Within DFT-r2SCAN, AgCuF6 in P312, no. 149 (at 600 K) is found to have a lattice thermal conductivity of 4.2 W/(m K), an isotopically pure lattice thermal conductivity of 4.2 W/(m K), a lattice thermal conductivity in 100 nm grains of 3.4 W/(m K), a lattice thermal diffusivity of 1.3 mm²/s, an isochoric heat capacity of 3.34 MJ/(m³ K) and a heat capacity weighted anharmonic linewidth percent of frequency of 3.8.
SrNiTeO6 in P312, no. 149 was studied in Meep, on r²SCAN+rVV10 with the gap of HSE06, where its wire-grid extinction ratio at 365 nm equals 2.4 dB and its wire-grid transmittance at 365 nm equals 92 %.
Ba2Ta2O7 in Cmcm was studied in DFT-r2SCAN, where its strongest Raman line equals 799 cm-1, its strongest Raman line percent of area equals 24, its strongest Raman line efficiency equals 330 ×10⁻⁹ per cm per sr, its total Raman efficiency equals 1400 ×10⁻⁹ per cm per sr and its mean electronic permittivity equals 4.32.
La2MgTiO6 in P21/c was studied in r²SCAN+U, where its density equals 6.05 g/cm³ and its energy above competing phases equals -32 meV/atom.
Cu9O2(PO4)4(OH)2 in P-1, no. 2 was studied in DFT-r2SCAN, where its gap slope with pressure equals 6.1 meV/GPa, its calculated gap slope with log volume equals -0.61 eV, its calculated least direct gap slope with log volume equals -0.77 eV, its log moment slope with log volume equals -0.02 and its hydrostatic bulk modulus equals 98.9 GPa.
Within DFT-r2SCAN, K2Be2Si6O15 in Cmc2_1, no. 36 is found to have an energy above hull of 0.0 meV/atom, a cohesive energy of 6.15 eV/atom and a density of 2.52 g/cm³.
Within DFT-r2SCAN, Ca2Zn2O2SeTe in P3m1, no. 156 is found to have a lowest optical phonon at the zone centre (negative if imaginary) of 48.55 cm⁻¹, a mean lattice thermal conductivity at 300 K of 4.279 W/(m K), a lattice thermal conductivity across the c axis at 300 K of 5.131 W/(m K) and a mean lattice thermal conductivity at 300 K with a single isotope of each element of 4.372 W/(m K).
orthorhombic Ir3Si4 (100) on top of cubic thallium bromide (100) was studied in r²SCAN+rVV10, where its shortest distance across equals 2.65 Å and its interface dipole equals 1.43 eV.
Holes in witherite (barium carbonate) in Pnma, no. 62 was studied in HSE06+SOC, where its Seebeck coefficient at 900 K (doping 1e+18 per cm³) equals 810 μV/K, its Seebeck coefficient at 900 K (doping 1e+19 per cm³) equals 612 μV/K, its Seebeck coefficient at 900 K (doping 1e+20 per cm³) equals 414 μV/K and its Seebeck coefficient at 900 K (doping 1e+21 per cm³) equals 215 μV/K.
Pd6Au3In in P2_1/m, no. 11 was studied in DFT-r2SCAN, where its mean Bader charge (Pd) equals -0.08 e, its mean Bader charge (Au) equals -0.11 e and its mean Bader charge (In) equals 0.83 e.
Within DFT-r2SCAN, LaPdF7 in P2_1/c, no. 14 is found to have a shear modulus of 23.2 GPa, a Young's modulus of 58.6 GPa, a Poisson ratio of 0.27, a density of 4.52 g/cm³, a hydrostatic bulk modulus of 38.6 GPa and a universal anisotropy index of 3.4.
Within HSE06+SOC, conduction electrons in Sr3WO6 (tristrontium tungstate) in C2/m, no. 12 is found to have a Seebeck coefficient at 900 K (doping 1e+18 per cm³) of -735 μV/K, a Seebeck coefficient at 900 K (doping 1e+19 per cm³) of -537 μV/K, a Seebeck coefficient at 900 K (doping 1e+20 per cm³) of -342 μV/K and a Seebeck coefficient at 900 K (doping 1e+21 per cm³) of -163 μV/K.
Ac4AgO7 in C2/m, no. 12 was studied in DFT-r2SCAN, where its energy of formation equals -3.07 eV/atom.
LaNiGe2 in Cmmm, no. 65 was studied in DFT-r2SCAN, where its colour CIELAB (L*) equals 76, its colour CIELAB (a*) equals -1, its colour CIELAB (b*) equals 10 and its colour CIELAB (C*) equals 10.
the fluorite-type cobalt(II) fluoride (111) surface (outermost layer F, subsurface Co, from the bulk band edges) was studied in r²SCAN+U, where its surface electron affinity equals 3.05 eV.
Within r²SCAN+U, Ba4NpZr3O12 in Im-3m, no. 229 is found to have a field gradient Vzz (Ba) of 3.66 ×10²¹ V/m², a field gradient's asymmetry (Ba) of 0.00, a quadrupole coupling size (Ba) of 20.9 MHz, a highest NQR line (Ba) of 10.4 MHz, a field gradient Vzz (Zr) of -5.45 ×10²¹ V/m² and a field gradient's asymmetry (Zr) of 0.00.
Within DFT-r2SCAN, SrLa2YCo in P4/mmm, no. 123 is found to have a states at the Fermi level per eV per atom of its element (Sr 4d) of 0.56, a states at the Fermi level per eV per atom of its element (La 5d) of 0.98, a states at the Fermi level per eV per atom of its element (La 4f) of 0.11, a states at the Fermi level per eV per atom of its element (Y 4d) of 0.85 and a states at the Fermi level per eV per atom of its element (Co 3d) of 0.37.
Within r²SCAN+rVV10, KPbSnBr5 in C2/c, no. 15 is found to have an electrons per atom (filled shells, K 3p) of 6.0, a band centre from the valence band top (filled shells, K 3p) of -12.80 eV, an electrons per atom (filled shells, Pb 6s) of 2.0, a band centre from the valence band top (filled shells, Pb 6s) of -6.87 eV, an electrons per atom (filled shells, Pb 6p) of 1.4 and an electrons per atom (filled shells, Sn 5s) of 1.9.
Within HSE06+SOC, CaMg5Bi4 in P-3m1, no. 164 is found to have a undoped carriers of each sign (300 K) of 1.3e+19 per cm³, a undoped carriers of each sign (600 K) of 3.4e+19 per cm³ and a undoped carriers of each sign (900 K) of 6.3e+19 per cm³.
V3S2 in I4/mmm, no. 139 was studied in r²SCAN+D3(BJ), where its lowest optical phonon at the zone centre (negative if imaginary) equals 83.92 cm⁻¹.
Within r²SCAN+rVV10, ordered Ta0.5Nb0.5S2 in P-6m2, no. 187 is found to have a permittivity at 633 nm (ε1) of 9.4 and a permittivity at 633 nm (ε2) of 4.5.
Electrons in Ba2SnTe2S2 in P21/m was studied in r²SCAN+SOC (remark: The undoped crystal's own electrons and holes change the coefficient by 10 μV/K or more up to 10¹⁸ per cm³ at 900 K, and the second set's often at heavier doping and lower temperature too. Those values hang on the gap, and on giving electrons and holes the same relaxation time. r2SCAN usually makes a gap too narrow. HSE06 gives these bands a gap of 1.30 eV), where its highest power factor over relaxation time (300 K) equals 6.0 ×10¹⁰ W/(m K² s), its highest power factor over relaxation time (600 K) equals 20 ×10¹⁰ W/(m K² s) and its highest power factor over relaxation time (900 K) equals 37 ×10¹⁰ W/(m K² s).
Sc3Zr2Cu3 in Immm, no. 71 was studied in DFT-r2SCAN, where its states at the Fermi level equals 0.82 per eV per atom.
Within r²SCAN+rVV10 with HSE06 band edges, Te on Bi's site in Bi2O2(TeO3) in Aem2 (site 4c at 0.12 0.25 0, in the growth that favours it most) (remark: further charges may be stable) is found to have a formation energy with Fermi level in mid gap of -0.40 eV.
Within r²SCAN+U, SrNpO3 in Imma, no. 74 is found to have a mean Bader charge (Sr) of 1.61 e, a mean Bader charge (Np) of 2.47 e and a mean Bader charge (O) of -1.36 e.
Within r²SCAN+D3(BJ), the Ga2Si2O7 (010) surface in P2_1/c, no. 14 (9.4 Å film) is found to have a surface electron affinity of 4.69 eV.
La2O2(SO4) in C2/c was studied in r²SCAN shifted to the HSE06 gap, where its refractive index at long wavelengths equals 1.84, its electronic permittivity equals 3.38, its refractive index at 589 nm equals 1.86, its birefringence at long wavelengths equals 0.033, its birefringence at 589 nm equals 0.036 and its Abbe number equals 58.
body-centered cubic lithium (-2.4% uniaxial strain along [001]) was studied in DFT-HSE06, where its volume equals 20.7 Å³/atom. When unstrained Li (Im-3m) is measured, the volume is 21.05 Å³/atom (20 K, diffraction).
Within r²SCAN+rVV10, C14H22N2NiO4S4 in P-1, no. 2 is found to have a hole mass (at 26° from [101]) of 11 m_e, a hole mass (at 19° from [10−1]) of 26 m_e and a hole mass (at 12° from the normal to the ac plane) of 37 m_e.
Within r²SCAN+rVV10, CaAl6(SO4)4(OH)12 in R-3m is found to have a bulk modulus of 72 GPa.
Within DFT-HSE06, Hf on Sc's site in CuScHfSe4 in Imma (remark: further charges may be stable) is found to have a transition level above valence band (+1/0) of 0.59 eV and a transition level below conduction band (+1/0) of 0.00 eV.
Within r²SCAN+rVV10, La4GaBiN in Cmcm is found to have an energy of formation of -1.02 eV/atom.